crystal; space group; functional; remark; result; experimental value
Sc8C3O4N; R-3m; r2SCAN meta-GGA; -; "shear modulus 135 GPa; Young's modulus 325 GPa; Poisson ratio 0.20; density 4.19 g/cm³; hydrostatic bulk modulus 181 GPa; universal anisotropy index 0.05"; -
diamond(111)–iridium monosilicide interface; -; r2SCAN with HSE06 band edges; this method failed its lab check; "electron barrier 4.59 eV; hole barrier 0.71 eV"; -
Sc5Bi4Te; I4/mmm; SevenNet-0 (machine-learned potential); -; bulk modulus 57 GPa; -
Ca5Si3; I4/mcm; r2SCAN + spin-orbit coupling; The undoped crystal's own electrons and holes change the coefficient by 10 μV/K or more up to 10²¹ per cm³ at 300 K, up to 10²¹ at 600 K and up to 10²¹ at 900 K, and the second set's often at heavier doping and lower temperature too. Those values, of which some even have their sign reversed, hang on the overlap, and on giving electrons and holes the same relaxation time. r2SCAN can close a real gap. HSE06 gives these bands no gap; "undoped Seebeck coefficient with scattering by density of states (300 K) -88 μV/K; undoped Seebeck coefficient with scattering by density of states (600 K) -60 μV/K; undoped Seebeck coefficient with scattering by density of states (900 K) -58 μV/K"; -
Hf4Ir7Si6; Im-3m; r2SCAN meta-GGA; -; theoretical band gap with spin-orbit coupling 0.00 eV; -
Sr2AlSi3; Imm2; r2SCAN meta-GGA; -; "shear modulus 39.6 GPa; Young's modulus 95.9 GPa; Poisson ratio 0.21; density 3.38 g/cm³; hydrostatic bulk modulus 51.7 GPa; universal anisotropy index 1.3"; -
lithium(110) [Im-3m] on top of tantalum diantimonide (20-1) [C2/m]; -; r2SCAN+rVV10; -; "work of separation 1.86 J/m²; shortest distance across 2.66 Å; contact potential -1.68 eV"; -
LaB2O4Cl; P-1; r2SCAN meta-GGA; -; volume 14 Å³ per atom; volume = 13.53 Å³/atom (diffraction)